PET-OMat-S (machine-learned potential) predicts that Ta<sub>2</sub>TiRh<sub>9</sub> (space group P-3m1, No. 164) has a wavenumber of the lowest-lying optical phonon at the Brillouin zone centre (negative if imaginary) of 96.97 cm^-1.
N12 gives BaPdTe (space group I4<sub>1</sub>md, No. 109) an electron effective mass m* of 0.13 m₀.
r2SCAN meta-GGA gives Pa<sub>2</sub>AsON (space group P3m1, No. 156) a P(E<sub>F</sub>) of 68 %.
MACE-MPA-0 (machine-learned potential) predicts that MoFeCoGe (space group F-43m, No. 216) has a single-crystal elastic constant C11 of 225.7 GPa, a single-crystal elastic constant C12 of 252.6 GPa and a single-crystal elastic constant C44 of 78.80 GPa.
r2SCAN meta-GGA predicts that ScIr<sub>2</sub>Si<sub>4</sub> (space group Pnma, No. 62) has an average interband ε₂ between 800 and 2500 nm of 22.
HSE06 hybrid DFT predicts that the (10-11) facet of antarcticite (CaCl<sub>2</sub>·6H<sub>2</sub>O) (H termination above H, O and H, from the bulk band edges) has an E<sub>vac</sub> − E<sub>VBM</sub> of 7.59 eV.
r²SCAN+U shifted to the HSE06 gap predicts that Sr<sub>3</sub>Co<sub>2</sub>O<sub>6</sub> (space group C2/m, No. 12) has a calculated E<sub>onset</sub> − E<sub>g</sub> of 0.30 eV, a direct-transition absorption onset at α = 10 × 10⁴ cm⁻¹ of 2.91 eV, a direct optical absorption coefficient α at λ = 589 nm of 0.00 per μm and a maximum theoretical PV efficiency for a 0.5-micrometer-thick absorber (direct absorption only) of 6.2 %.
r2SCAN meta-GGA predicts that Mg<sub>2</sub>Pd<sub>9</sub>As (space group P4/mmm, No. 123) has a shortest Pd–As distance of 2.76 Å, a smallest palladium–palladium separation d<sub>min</sub> of 2.76 Å and a shortest Mg–Pd distance of 2.77 Å.
r²SCAN+U gives CuFe5O8 (space group F-43m) (at 300 K) a lattice thermal conductivity of 8.7 W m⁻¹ K⁻¹, a monoisotopic lattice thermal conductivity of 8.7 W m⁻¹ K⁻¹, a κ<sub>lat</sub> (grain size 100 nm) of 4.6 W m⁻¹ K⁻¹, a lattice thermal diffusivity of 2.9 mm²/s, a volumetric heat capacity at constant volume of 3.04 MJ/(m³ K) and a heat-capacity-weighted mean anharmonic linewidth relative to frequency (%) of 2.2.
r2SCAN meta-GGA gives MgIr<sub>2</sub>Ga<sub>2</sub> (space group P4/mbm, No. 127) a density of states at the Fermi level with spin-orbit coupling of 0.23 per eV per atom.
HSE06 hybrid DFT predicts that the random-alloy phase of (Y<sub>0.75</sub>In<sub>0.25</sub>)<sub>2</sub>O<sub>3</sub> (space group Ia-3, No. 206) has a calculated E<sub>g</sub>^SOC of 4.49 eV, a calculated E<sub>g</sub> (direct) of 4.63 eV and a calculated bandgap bowing coefficient b of 2.40 eV. Experiment gives Y1.5In0.5O3 (alloy, Ia-3) a band gap of 4.7 eV (film, UV-vis transmission).
r2SCAN meta-GGA gives Cs2SrPu2O7 (space group I4/mmm) an electron effective mass m* of 8.60 m₀.
r²SCAN+rVV10 gives a-Zn<sub>0.64</sub>Ga<sub>0.31</sub>Si<sub>0.05</sub>O<sub>x</sub> (remark: a learned potential made the glass) a mass density ρ<sub>m</sub> of 5.144 g cm⁻³, an elastic modulus (E) of 89.5 GPa, an average cation coordination number of 4.22, a mean bond length ⟨d⟩ of 1.931 Å and a formation energy of -1.81 eV atom⁻¹.
r²SCAN with spin–orbit coupling gives CaNi4Cu (space group P-6m2) a spin magnetisation of 0.25 T.
r2SCAN meta-GGA gives CaYAsS (space group R3m) a single-crystal elastic constant C33 of 114.7 GPa, a single-crystal elastic constant C44 of 51.25 GPa, a Poisson's ratio (Voigt–Reuss–Hill average) of 0.214, a polycrystalline longitudinal sound velocity of 5.641 km/s, a transverse elastic wave velocity in the polycrystal of 3.401 km/s and a θ<sub>D</sub> from elastic constants of 386.8 K.
r²SCAN+U predicts that AgMnVCl6 (space group P-31c) has a shortest V–Cl distance of 2.40 Å, a shortest Mn–Cl distance of 2.54 Å and a shortest Ag–Cl distance of 2.76 Å.
LAK predicts that quartz-type germanium oxide (uniaxially strained by +0.8% along [1-100]) has a calculated smallest direct gap of 4.332 eV. Measurements on unstrained GeO2 (hexagonal, quartz type, P3121) find a band gap of 6.6 eV.
PBEsol+DMFT predicts that Cr<sub>3</sub>NbHf<sub>2</sub>N<sub>6</sub> (space group P3m1, No. 156) has a largest paramagnetic-state d-shell local moment at long times of 2.471 μB and a largest instantaneous d-shell moment m<sub>inst</sub> of 2.797 μB.
r2SCAN meta-GGA predicts that LaAuGe (space group P6<sub>3</sub>mc, No. 186) has a σ<sub>abs</sub>/V for a small spherical nanoparticle in water at λ = 400–700 nm of 16 μm²/μm³ and a σ<sub>abs</sub>/V for a small spherical nanoparticle in water at λ = 700–1350 nm of 3.3 μm²/μm³.
r2SCAN meta-GGA predicts that La<sub>3</sub>Y<sub>13</sub>O<sub>24</sub> (space group C2, No. 5) (absolute temperature 600 K) has a κ<sub>lat</sub> (a axis) of 4.1 W m⁻¹ K⁻¹, a κ<sub>L</sub> along b of 4.0 W m⁻¹ K⁻¹ and a phonon thermal conductivity parallel to c of 4.2 W m⁻¹ K⁻¹.
r²SCAN with HSE06 band edges predicts that sodium replacing aluminum (NaAl) in wurtzite aluminium nitride (remark: further charges may be stable) has a N<sub>unpaired</sub> (q = -1) of 1 and a N<sub>unpaired</sub> (q = -2) of 0.00.
r²SCAN+rVV10 gives the Ti(0001)/GaGeTe(0001) interface (remark: this method failed a lab check: work of separation) a work of separation (WoS) of 1.43 J m⁻².
DFT (PBEsol) predicts that Co<sub>3</sub>Si (space group P6<sub>3</sub>/mmc, No. 194) has an atomic volume of 10.1 Å^3/atom.
r²SCAN with spin–orbit coupling gives AgIn<sub>2</sub>SbTe<sub>2</sub> (space group I-4m2, No. 119) (remark: The undoped crystal's own electrons and holes change the coefficient by 10 μV/K or more up to 10¹⁹ per cm³ at 300 K, up to 10¹⁹ at 600 K and up to 10²⁰ at 900 K, and the second set's often at heavier doping and lower temperature too. Those values, of which some even have their sign reversed, hang on the gap, and on giving electrons and holes the same relaxation time. r2SCAN usually makes a gap too narrow. HSE06 gives these bands a gap of 0.28 eV) an undoped Seebeck coefficient at 600 K of -66 μV/K and an undoped Seebeck coefficient at 900 K of -70 μV/K.